Li4Cr2(HPO4)3(PO4) [P1] by r2SCAN+U -> formation energy -2.29 eV/atom
PtTe2 [R-3m] by r2SCAN+rVV10 -> formation energy -0.40 eV/atom; vs lab value: PtTe2 (P-3m1): formation enthalpy = -81 kJ/mol, or -0.28 eV/atom (powder, 298.15 K, calorimetry)
Cs2HgSe2 [Pbam] by revPBE -> formation energy -0.85 eV/atom
KTe2 [Immm] by r2SCAN+rVV10 -> formation energy -0.67 eV/atom
Ba2SbBr [R-3m, #166] by r2SCAN+rVV10 -> formation energy -1.79 eV/atom
LaFe3CoSb12 [R-3, #148] by DFT (r2SCAN) -> formation energy -0.18 eV/atom
LiPdSn2 [R3m, #160] by DFT (r2SCAN) -> formation energy -0.41 eV/atom
Ti3MoAl4 [C2/m] by r2SCAN+SOC -> formation energy -0.41 eV/atom
FePd3Al4 [P4/mmm, #123] by SOGGA -> formation energy -0.77 eV/atom
Ba2YFe3O8 [P4/mmm, #123] by DFT (r2SCAN) -> formation energy -2.53 eV/atom
MnGa4O8 [C2/m, #12] by r2SCAN+U -> formation energy -2.09 eV/atom
MnRh6Zn [P4/mmm, #123] by DFT (r2SCAN) -> formation energy -0.18 eV/atom
C6H6AgBF4N4 [Pc] by r2SCAN+rVV10 -> formation energy -0.70 eV/atom
La4MgAgPb2 [P4/mmm], 1 + 1 superlattice by OFR2 (remark: doubtful: it includes the strain energy of another functional's geometry) -> formation energy -0.45 eV/atom
L12 MnNi3 [Pm-3m] by MACE-MPA-0 (machine-learned potential) -> formation energy -0.13 eV/atom
Ir4Zn2GaAl [P4/mmm] by DFT (r2SCAN) -> formation energy -0.54 eV/atom
Cu2MgI4 [Cmmm, #65] by DFT-PBEsol -> formation energy -0.59 eV/atom
KCsO [P4/nmm] by DFT (LDA) -> formation energy -1.00 eV/atom
Sr2Y2AgAuSe6 [Amm2, #38] by r2SCAN+SOC (remark: doubtful: it includes the strain energy of another functional's geometry) -> formation energy -1.72 eV/atom
AlB2-type niobium diboride [P6/mmm, #191] by PET-MAD-S 1.6 (machine-learned potential) -> formation energy -0.78 eV/atom; vs lab value: formation enthalpy = -251.2 kJ/mol (298 K)
USi2 [I41/amd] by DFT (r2SCAN) -> formation energy -0.42 eV/atom; vs lab value: formation enthalpy = -131 kJ/mol (direct-reaction calorimetry)
Hf2Mo3N4 [P-3m1] by PET-OMat-S (machine-learned potential) -> formation energy -0.89 eV/atom
Ni2Pd5Au5 [C2/m, #12] by DFT (r2SCAN) -> formation energy -0.04 eV/atom
Ca4TiN4 [P-1, #2] by DFT (r2SCAN) -> formation energy -1.35 eV/atom